DFT results

Rb₂FeI₄ (P-1, No. 2)
functional: r2SCAN+U+rVV10
volume per atom: 42.9 Å³ per atom

LaB₂ (P6/mmm, No. 191)
functional: r2SCAN
volume per atom: 13.8 Å³ per atom

ordered CdS₀.₅Se₀.₅ (P-4m2, No. 115), uniaxial [001] strain of +2%
functional: PET-MAD-S 1.6 (machine-learned potential)
volume per atom: 27.1 Å³ per atom

LaPS₄ (P2₁/c, No. 14)
functional: r2SCAN+rVV10
volume per atom: 23.1 Å³ per atom

rock-salt CsF (Fm-3m)
functional: PBE
volume per atom: 28.5 Å³ per atom
measured: volume = 27.11 Å³/atom (diffraction)

Er₂NiGe₆ (Amm2, No. 38)
functional: r2SCAN
volume per atom: 18.7 Å³ per atom

Ti (P6/mmm), at 12 GPa
functional: LAK
volume per atom: 16.3 Å³ per atom
measured: Ti (P63/mmc) at ambient pressure: volume = 17.64 Å³/atom (diffraction)

RhCuAl (F-43m, No. 216)
functional: SevenNet-0 (machine-learned potential)
volume per atom: 15.4 Å³ per atom

YIr5 (P6/mmm)
functional: r2SCAN
volume per atom: 17.2 Å³ per atom

In2TeSe4 (I4/m)
functional: r2SCAN+rVV10
volume per atom: 28.5 Å³ per atom

4H-Ge (P6₃/mmc, No. 194)
functional: r2SCAN+rVV10
volume per atom: 22.6 Å³ per atom
measured: Ge (Fd-3m): volume = 22.64 Å³/atom (298 K, diffraction)

CdAu₂SiTe₄ (I-4, No. 82)
functional: r2SCAN+rVV10
volume per atom: 30.3 Å³ per atom